BaGaGe in P6₃/mmc / DFT (r2SCAN) / minimum Ga–Ge interatomic distance 2.53 Å / minimum Ba–Ga interatomic distance 3.44 Å / minimum Ba–Ge interatomic distance 3.47 Å
YScZrO₅ in Cmc2₁ / DFT (r2SCAN) / crystallographic density D_x 4.35 g cm⁻³ / decomposition energy ΔE_d (compound minus competing phases) 48 meV atom⁻¹ / atomisation energy per atom 7.30 eV per atom
Ba3Pu2O7 in I4/mmm / DFT (r2SCAN) / Pu spin moment magnitude (with SOC) 3.42 μB
TiO₂ (001) (anatase structure) covered by Au (111) / r2SCAN+rVV10 with HSE06 band edges / electron injection barrier 0.56 eV [expt.: Au on TiO2: Schottky barrier for electrons = 0.95 eV (298 K, 35 nm sputtered Au, in air, barrier raised by adsorbed oxygen, current-voltage)]
ordered Au₃In₀.₇₅Al₀.₂₅ in P4/mmm / DFT (r2SCAN) / calculated band gap including spin-orbit coupling 0.00 eV
ordered MoSe₁.₅S₀.₅ in P3m1, at 300 K / r2SCAN+rVV10 / cubic force at classical thermal amplitudes (% of harmonic) 12 / four-phonon percentage of the total scattering rate of heat-carrying phonons 2 / percentage contribution of tunneling to thermal conductivity 0.00
YFeGa₄ in P2₁/m / DFT (r2SCAN) / density of states at the Fermi level 0.31 per eV per atom
Rb₂CaEuSb₂ in P4̄m2 / hybrid DFT (HSE06) / calculated minimum vertical gap between the valence and conduction bands 1.98 eV
AuGaS₂ in R3̄m, at 600 K / DFT (r2SCAN) / κ_L,a 2.5 W m⁻¹ K⁻¹ / b-axis lattice thermal conductivity 2.5 W m⁻¹ K⁻¹ / phonon thermal conductivity parallel to c 5.2 W m⁻¹ K⁻¹
ordered CuTe₀.₅S₁.₅ in Cc, (110)-oriented surface, terminated by Te over S and Cu, from the bulk band edges / hybrid DFT (HSE06) / surface EA 3.97 eV
LaScTe₃ in Pnma / r2SCAN+rVV10 / density of states at the Fermi energy including spin-orbit interaction 0.03 per eV per atom
CuZn₂AlSe₄ in I4̄2m, Cu vacancy defect (Vac_Cu) / r2SCAN with HSE06 band edges / E(0/−) - E_VBM 0.11 eV / E_CBM - E(0/−) 2.13 eV
CsSeS in P1̄ / DFT (LDA) / bulk modulus 20 GPa
ordered Cd₀.₇₅Zn₀.₂₅O in Pmn2₁, valence-band holes / r2SCAN+SOC (remark: The undoped crystal's own electrons and holes change the coefficient by 10 μV/K or more up to 10¹⁸ per cm³ at 300 K, up to 10¹⁹ at 600 K and up to 10²⁰ at 900 K, and the second set's often at heavier doping and lower temperature too. Those values, of which some even have their sign reversed, hang on the gap, and on giving electrons and holes the same relaxation time. r2SCAN usually makes a gap too narrow. HSE06 gives these bands a gap of 1.29 eV) / Seebeck coefficient S at T = 600 K and doping concentration 1e+18 cm⁻³ -175 uV/K / Seebeck coefficient S at T = 600 K and doping concentration 1e+19 cm⁻³ 187 uV/K / Seebeck coefficient S at T = 600 K and doping concentration 1e+20 cm⁻³ 330 uV/K / Seebeck coefficient S at T = 600 K and doping concentration 1e+21 cm⁻³ 160 uV/K
perovskite samarium scandate / LAK / lattice parameter a 5.817 Å / cell parameter along the b axis 8.040 Å / c 5.560 Å [expt.: a = 5.758, b = 7.975, c = 5.531 Å (diffraction, on the paper's own axes)]
AgCuGa₂Se₄ in I4̄2m / DFT-PBEsol / lowest zone-centre optic mode frequency (negative when imaginary) 46.88 cm^-1 / orientation-averaged phonon thermal conductivity at 300 K 2.947 W m⁻¹ K⁻¹ / κ_ph ∥ c at 300 K 2.508 W m⁻¹ K⁻¹ / Tr(κ_L)/3 at 300 K with zero isotopic mass variance 2.969 W m⁻¹ K⁻¹
CsLiHgTe₂ in I4̄m2, Li vacancy defect (Vac_Li) / r2SCAN+rVV10 with HSE06 band edges (remark: further charges may be stable) / E(0/−) - E_VBM 0.20 eV / E_CBM - E(0/−) 1.30 eV
In5Al7S18 in P1, (010) surface / DFT (r2SCAN) / surface energy γ 0.53 J m-2
Pd8InAl2 in C2/m / DFT (r2SCAN) / density of states at the Fermi level 0.35 per eV per atom
ErCu4Cd in F-43m / DFT (r2SCAN) / lightness (L*) 85 / a* value 0.00 / CIELAB b* 11 / colour coordinate C* (CIELAB) 11
Ba₄IrBr₄ in C2/m / r2SCAN+rVV10 / occupation n_5p per Ba atom 5.9 / E_F-referenced center of mass of the occupied Ba 5p partial DOS -14.50 eV / occupation n_5d per Ir atom 8.9 / E_F-referenced center of mass of the occupied Ir 5d partial DOS -2.02 eV / occupation n_4p per Br atom 5.8 / E_F-referenced center of mass of the occupied Br 4p partial DOS -5.33 eV
Fe2OF3 in Pmn21 / r2SCAN+U shifted to the HSE06 gap / refractive index in the long-wavelength limit 1.82 / high-frequency dielectric constant ε_∞ 3.33 / 589 nm refractive index 1.86 / Δn (long-wavelength limit) 0.207 / refractive-index anisotropy at 589 nm 0.289 / direct-transition absorption onset at α = 1 × 10⁴ cm⁻¹ 1.70 eV
La₄Bi₂S₉ in Pnma, (001)-oriented surface, terminated by S over Bi / r2SCAN+rVV10 / surface energy γ 0.80 J m-2
Y₂NiIr₃ in R3̄m / DFT (r2SCAN) / calculated band gap 0.00 eV
MgCd7O8 in P3m1 / GW (G0W0 from r2SCAN) / quasiparticle residue at the top of the valence band 0.69 / quasiparticle residue at the bottom of the conduction band 0.77
La3FeGa3Ge2 in P-62m, (10-10) surface, 18.5 Å film / hybrid DFT (HSE06) / calculated band gap 0.00 eV
perovskite PrScO₃ (101) covered by B2 YAg (100) / r2SCAN+rVV10 / shortest nearest-neighbor distance across the interface 2.15 Å / potential step due to the interface dipole 1.76 eV
BeCd₆S₇ in R3 / DFT-PBEsol / θ_D from the mean sound velocity 251.7 K
VNi₄Ga₃ in P4/mmm / DFT (r2SCAN) / MFA critical temperature T_c 214 K / paramagnetic Curie–Weiss temperature 214 K
KBaB5O9 in P21/c / hybrid DFT (HSE06) / calculated minimum vertical gap between the valence and conduction bands 6.67 eV / calculated band gap including spin-orbit coupling 6.65 eV
MgNi₁₄Cu in Amm2 / DFT (r2SCAN) / calculated band gap 0.00 eV
CsCu₂ZnGe in P4/nmm / r2SCAN+rVV10 / atomic volume 20.9 A^3/atom